When rhombohedral CuCoO3 in R-3, #148 is calculated with r2SCAN+U, the Cu root mean square displacement (1D RMSD) at 298 K is 0.054 Å, the Co root mean square displacement (1D RMSD) at 298 K is 0.048 Å and the O root mean square displacement (1D RMSD) at 298 K is 0.062 Å.
In experiments on CuAlS2 (I-42d), the volume is 18.38 Å³/atom (diffraction). We ran LDA on CuAu-ordered CuAlS2 and found that its volume is 17.6 Å3/atom.
When orthorhombic RbAgPu2S4 in Cmcm, #63 is calculated with r2SCAN+rVV10, the electric field gradient V_zz at Rb is 1.12 ×10²¹ V/m², the Rb quadrupolar asymmetry parameter η_Q is 0.94, the Rb NQCC (absolute value) is 3.62 MHz, the highest NQR transition frequency for Rb is 2.06 MHz, the electric field gradient V_zz at Ag is -3.55 ×10²¹ V/m² and the Ag quadrupolar asymmetry parameter η_Q is 0.55.
We ran vdW-DF on orthorhombic La4PtSe3 in Cmmm, #65 (uniaxial [010] strain of -0.5%) and found that its average DOS within approximately ±0.2 eV of the Fermi level is 0.756 states/eV per atom.
We ran PET-OMat-S (machine-learned potential) on beta-Nb2N (remark: without LO-TO splitting) and found that its highest optical phonon frequency at Γ is 560 cm^-1.
When RbZnMoF6 in Imma is calculated with r2SCAN+U, the N_V (300 K) is 2.7e+20 cm^-3, the energy separation to the next valence band of the same spin is 0.09 eV and the energy spacing ΔE between the α- and β-spin valence-band tops is 1.39 eV.
When Rb2KInBr4 in P2/m is calculated with r2SCAN+rVV10 shifted to the HSE06 gap, the photon energy hν at the 1 per micron onset of direct absorption is 3.96 eV, the calculated energy difference ΔE (absorption onset minus band gap) is 0.13 eV, the photon energy hν at the 10 per micron onset of direct absorption is 4.44 eV, the α_dir(589 nm) is 0.00 per μm and the limiting efficiency of a 0.5-micrometre-thick solar cell based on the direct absorption spectrum is 0.0 %.
We ran r2SCAN on tetragonal Ni2FeSi in P4/mmm, #123 and found that its volume is 10.8 Å3/atom.
When Fe2P-type Ni2P is calculated with revPBE+D3, the Ni spin moment is 0.00 Bohr magnetons.
When tetragonal Ti2Ta2Pt in I4/mmm, #139 is calculated with r2SCAN, the unscreened plasma frequency is 5.07 eV, the root mean square (RMS) electron velocity on the Fermi surface is 4.54 ×10⁵ m/s, the interconnect figure of merit ρλ is 9.05 ×10⁻¹⁶ Ω m², the lowest free-carrier plasma energy is 3.42 eV, the largest principal plasma frequency is 5.72 eV and the product of bulk resistivity and mean free path (ρ_0λ) along the optimal axis is 7.18 ×10⁻¹⁶ Ω m².
When ML zirconium diselenide in contact with vanadium (110) is calculated with r2SCAN+rVV10 (remark: the sheet didn't stay whole), the unrelaxed interfacial cleavage energy is 2.39 J m⁻², the vertical distance between the monolayer and the surface is 1.98 Å, the work function Φ of the contact is 4.97 eV and the change in vacuum level upon adsorption of the 2D material is -0.0661 eV.
We ran r2SCAN+rVV10 on trigonal Rb6OTe2 in P-3m1, #164 and found that its O NQCC (absolute value) is 1.78 MHz, its highest NQR transition frequency for O is 0.534 MHz, its electric field gradient V_zz at Te is -2.08 ×10²¹ V/m² and its Te quadrupolar asymmetry parameter η_Q is 0.00.
We ran r2SCAN+rVV10 on monoclinic C8H8CuN14O4 in P2_1/c, #14 and found that its electric field gradient V_zz at Cu is -10.4 ×10²¹ V/m², its Cu quadrupolar asymmetry parameter η_Q is 0.07, its Cu NQCC (absolute value) is 55.6 MHz and its highest NQR transition frequency for Cu is 27.8 MHz.
We ran r2SCAN+rVV10 on orthorhombic SrCaCuSe3 in Cmcm, #63 and found that its CIELAB lightness L* is 39, its CIELAB red-green coordinate a* is -6, its CIELAB b* (+ yellow, − blue) is -13 and its CIELAB chroma C* is 14.
When monoclinic Zr2CoAs in P2_1/m, #11 is calculated with r2SCAN, the elastic tensor component C44 is 101 GPa, the elastic tensor component C55 is 73.7 GPa, the elastic tensor component C66 is 95.4 GPa, the elastic tensor component C15 is -13.6 GPa, the elastic tensor component C25 is 3.2 GPa and the elastic tensor component C35 is -13.8 GPa.
When YCuGa5 in P4/mmm is calculated with r2SCAN, the reflectance dip wavelength is 620 nm and the dip reflectance is 66 %.
When B2 RuGa in Pm-3m is calculated with r2SCAN-L, the net spin moment is 0.00 Bohr magnetons per atom.
We ran HSE06 on tetragonal LaOs2Cd2C in P4/mmm, #123 and found that its calculated bandgap is 0.00 eV.
When triclinic Ca3Y9Al18CrSiO48 in P1, #1 is calculated with r2SCAN+U, the saturation magnetization is 0.013 T.
When monoclinic Rb2CaCd2O4 in C2/m, #12 is calculated with r2SCAN, the Rb root mean square displacement (1D RMSD) at 298 K is 0.118 Å, the Ca root mean square displacement (1D RMSD) at 298 K is 0.092 Å, the Cd root mean square displacement (1D RMSD) at 298 K is 0.098 Å and the O root mean square displacement (1D RMSD) at 298 K is 0.102 Å.
We ran r2SCAN on orthorhombic HfZr5Ru6 in Immm, #71 and found that its d_NN(Hf–Ru) is 2.81 Å and its d_NN(Zr–Ru) is 2.81 Å.
When Y4PtAl in F-43m is calculated with r2SCAN, the unscreened Drude plasma energy is 1.64 eV, the lowest plasmon frequency is 12.82 eV, the solar-weighted absorptance of an optically thick sample is 43 %, the VLT (10 nm film) is 23 % and the average interband dielectric loss factor ε″ over the 800–2500 nm band is 34.
When PuCoGeH2 in Cmcm is calculated with HSE06, the calculated bandgap is 0.00 eV.
We ran r2SCAN on monoclinic Au3P11 in Cm, #8 (remark: signs depend on the cell's orientation) and found that its electronic contribution to the Pockels coefficient r33 is 0.90 pm/V, its electronic contribution to the Pockels coefficient r42 is -1.24 pm/V, its electronic contribution to the Pockels coefficient r11 is 1.05 pm/V, its electronic contribution to the Pockels coefficient r23 is -1.28 pm/V, its electronic contribution to the Pockels coefficient r13 is 0.04 pm/V and its electronic contribution to the Pockels coefficient r62 is 0.02 pm/V.